Calculated properties

formula  space group  method  heat capacity at constant pressure at 300 K by r2SCAN [J/(mol K)]  observed
YNi5B2  No. 71  r2SCAN, quasi-harmonic to first order, at constant pressure, with the electrons' part, if any  177.6  -
AlSi2As  No. 156  r2SCAN, quasi-harmonic to first order, at constant pressure, with the electrons' part, if any  84.4  -
Ca3La3Pt4  No. 148  r2SCAN+rVV10, quasi-harmonic to first order, at constant pressure, with the electrons' part, if any  252  -
Pt2HfO6  P-31m  r2SCAN, quasi-harmonic to first order, at constant pressure, with the electrons' part, if any  164.7  -
ordered GaAs0.25P0.75  No. 215  r2SCAN, quasi-harmonic to first order, at constant pressure, with the electrons' part, if any  44.4  -
SrPrCoO4  No. 107  r2SCAN, quasi-harmonic to first order, at constant pressure, with the electrons' part, if any  144.2  -
tricalcium silicate (Ca3SiO5)  No. 186  r2SCAN, quasi-harmonic to first order, at constant pressure, with the electrons' part, if any  170.1  Ca3SiO5 (phase not stated): heat capacity 171.9 J/(mol K) (single crystal, 298 K)
rock-salt scandium antimonide (ScSb)  -  r2SCAN+rVV10, quasi-harmonic to first order, at constant pressure, with the electrons' part, if any  48.2  -
anatase hafnium oxide (HfO2)  -  r2SCAN, quasi-harmonic to first order, at constant pressure, with the electrons' part, if any  57.6  HfO2 (P21/c): heat capacity 60.3 J/(mol K) (298.15 K, evaluated compilation)
beta-Sr2GeN2  -  r2SCAN, quasi-harmonic to first order, at constant pressure, with the electrons' part, if any  110.0  -
Ta2Si  I4/mcm  r2SCAN, quasi-harmonic to first order, at constant pressure, with the electrons' part, if any  68.4  -
ZrAgIn2  No. 123  r2SCAN, quasi-harmonic to first order, at constant pressure, with the electrons' part, if any  100.4  -
ScZr4B4C3  No. 164  r2SCAN, quasi-harmonic to first order, at constant pressure, with the electrons' part, if any  216  -
ZnSb4O9  No. 13  r2SCAN, quasi-harmonic to first order, at constant pressure, with the electrons' part, if any  272  -
Sc4C3  No. 220  r2SCAN, quasi-harmonic to first order, at constant pressure, with the electrons' part, if any  139.3  -
Zr6N5  No. 12  r2SCAN, quasi-harmonic to first order, at constant pressure, with the electrons' part, if any  227  -
α-germanium nitride (Ge3N4)  -  r2SCAN, quasi-harmonic to first order, at constant pressure, with the electrons' part, if any  114.8  -
Li4ZnGa2  No. 160  r2SCAN, quasi-harmonic to first order, at constant pressure, with the electrons' part, if any  161.7  -
PtGa2O5  C2/m  r2SCAN, quasi-harmonic to first order, at constant pressure, with the electrons' part, if any  144.8  -
MgMn2As2  No. 164  r2SCAN, quasi-harmonic to first order, at constant pressure, with the electrons' part, if any  120.5  -
TiV3B8  P6/mmm  r2SCAN, quasi-harmonic to first order, at constant pressure, with the electrons' part, if any  184  -
Ag3ZnF6  No. 14  r2SCAN, quasi-harmonic to first order, at constant pressure, with the electrons' part, if any  235  -
ScCo2B2  No. 139  r2SCAN, quasi-harmonic to first order, at constant pressure, with the electrons' part, if any  100.0  -
Nd3Te4  No. 139  r2SCAN, quasi-harmonic to first order, at constant pressure, with the electrons' part, if any  175.0  -
ZnCo2O4  Fd-3m  r2SCAN, quasi-harmonic to first order, at constant pressure, with the electrons' part, if any  121.8  -
MgNi2Al  Fm-3m  r2SCAN, quasi-harmonic to first order, at constant pressure, with the electrons' part, if any  92.8  -
LiNi4Zn8  No. 139  r2SCAN, quasi-harmonic to first order, at constant pressure, with the electrons' part, if any  313  -
ordered inverse spinel zinc orthotitanate (Zn2TiO4)  -  r2SCAN, quasi-harmonic to first order, at constant pressure, with the electrons' part, if any  139.3  Zn2TiO4 (Fd-3m): heat capacity 137.3 J/(mol K) (298.15 K)
Cs4V2O7  C2/m  r2SCAN+rVV10, quasi-harmonic to first order, at constant pressure, with the electrons' part, if any  274  -
tellurobismuthite (bismuth telluride) (Bi2Te3)  -  r2SCAN+rVV10, quasi-harmonic to first order, at constant pressure, with the electrons' part, if any  124.5  heat capacity 120.4 J/(mol K)
MgCoNi  Amm2  r2SCAN, quasi-harmonic to first order, at constant pressure, with the electrons' part, if any  71.4  -
Hf4ZnC2N  R-3m  r2SCAN, quasi-harmonic to first order, at constant pressure, with the electrons' part, if any  166.4  -